1. AgTaO3 [R-3c]: r²SCAN bulk modulus B0 194 GPa
2. Mg8InGa2 [C2/m]: r²SCAN bulk modulus B0 45 GPa
3. orthorhombic CaMnSiO4 [Cmcm]: r2SCAN+U bulk modulus B0 122 GPa
4. rhombohedral intermetallic YMgPd4In2 [R-3m]: r²SCAN bulk modulus B0 115 GPa
5. La2AgPb [Fm-3m]: SG4 bulk modulus B0 56 GPa
6. monoclinic tantalum cobalt boride (TaCo2B) [P2_1/c]: MACE-MPA-0 (machine-learned potential) bulk modulus B0 287 GPa
7. tetragonal intermetallic HfPt6In [P4/mmm]: r²SCAN bulk modulus B0 230 GPa
8. Ba6As3P [P21/c]: r2SCAN+rVV10 bulk modulus B0 28 GPa
9. rhombohedral intermetallic Fe4CoGa2 [R-3m]: r²SCAN bulk modulus B0 147 GPa
10. hexagonal copper gallium silicide (Cu6GaSi) [P-6m2]: r²SCAN bulk modulus B0 157 GPa
11. hexagonal PrP3O9·3H2O [P-6]: r²SCAN bulk modulus B0 44 GPa
12. Ca2Sb2O7 [P3121]: r²SCAN bulk modulus B0 153 GPa; vs experiment: Ca2Sb2O7 (Imma): bulk modulus = 154.6 GPa (295 K, high-pressure X-ray diffraction to 9.23 GPa)
13. tetragonal manganese carbide (Mn5C3) [I4/mcm]: GGA-PBEsol bulk modulus B0 378 GPa
14. Zr2PdSi2 [Immm]: SevenNet-0 (machine-learned potential) bulk modulus B0 157 GPa
15. CaLaO(O2)F [Cm]: r²SCAN bulk modulus B0 110 GPa
16. tetragonal copper aluminum selenide (Cu3AlSe4) [I-42m]: r²SCAN bulk modulus B0 74 GPa
17. monoclinic ZrVO4F [C2/m]: r²SCAN bulk modulus B0 130 GPa
18. Dy6Zn23 [Fm-3m]: r²SCAN bulk modulus B0 86 GPa
19. triclinic ZnIn3AsS4 [P1]: r2SCAN+rVV10 bulk modulus B0 36 GPa
20. MoCo5 [P-62m]: GGA-PBEsol bulk modulus B0 269 GPa
21. orthorhombic intermetallic PtAuAl [Cmme], 2/2 superlattice: HSE bulk modulus B0 168 GPa
22. monoclinic YI3O9 [P2_1/c]: GGA-PBEsol bulk modulus B0 31 GPa
23. rhombohedral thorium bismuth selenide (Th2BiSe) [R-3m]: r2SCAN+rVV10 bulk modulus B0 90 GPa
24. oxide argyrodite Li6PO5Br: MACE-MPA-0 (machine-learned potential) bulk modulus B0 64 GPa
25. tetragonal intermetallic Mg2ScCu [P4mm]: PET-OMat-S (machine-learned potential) bulk modulus B0 51 GPa
26. orthorhombic calcium gallium aluminum selenide (CaGaAlSe4) [Ama2]: r2SCAN+rVV10 bulk modulus B0 40 GPa
27. monoclinic cadmium manganese oxide (Cd2Mn3O8) [C2/m]: r2SCAN+U bulk modulus B0 157 GPa
28. hexagonal scandium iron arsenide (Sc6FeAs2) [P-62m]: GGA-PBEsol bulk modulus B0 90 GPa
29. orthorhombic MgCu2GeTe2Se2 [Fmm2]: GGA-PBEsol bulk modulus B0 56 GPa
30. CaY2HfAs4 [P2/m]: r²SCAN bulk modulus B0 82 GPa
31. orthorhombic intermetallic HfRhPb [Pnma]: r²SCAN bulk modulus B0 107 GPa
32. tetragonal magnesium ruthenium aluminum phosphide (Mg2Ru5AlP2) [P4/mbm]: r²SCAN bulk modulus B0 187 GPa